DFT results

Task: estimate the r2SCAN+U result for TbMn$_{2}$O$_{5}$ (space group Pbam, #55).
Answer: bulk modulus K 178 GPa

Q: What does HSE06 give for MoS$_{2}$ (space group P6$_{3}$/mmc, #194)?
A: The high-frequency relative permittivity is 10.0, the RI is 3.17, the optical anisotropy Δn is 1.619, the normal-incidence reflectivity from ε$_{∞}$ is 0.270 and the optical polarizability is 10.6 Å³ per formula unit.
In experiments on it, the electronic permittivity is 15.2 (2H, in the basal plane, 298 K, Lorentz oscillator reflectance fit), the refractive index is 4.7 (molybdenite, at 589.3 nm) and the size of the birefringence is 1.34 (layered, uniaxial, at 1550 nm, optically negative, spectroscopic ellipsometry).

Q: What does r2SCAN give for BaAuSn (space group P$\bar{6}$m2, #187) (remark: metallic, and in good metals electrons carry most of the heat)?
A: The K/μ is 2.40, the longitudinal acoustic velocity is 2.84 km s⁻¹, the speed of sound (transverse waves) is 1.47 km s⁻¹, the Debye velocity is 1.65 km s⁻¹, the θ$_{D}$ is 155 K and the κ$_{ph}$,min is 0.32 W/m-K.

Q: What does r2SCAN+rVV10 with HSE06 band edges give for BiOCl/MgAl$_{2}$Se$_{4}$ bilayer (remark: this method failed a lab check: barrier for holes)?
A: The valence band offset ΔE$_{v}$ (positive if lower in BiOCl) is 2.87 eV.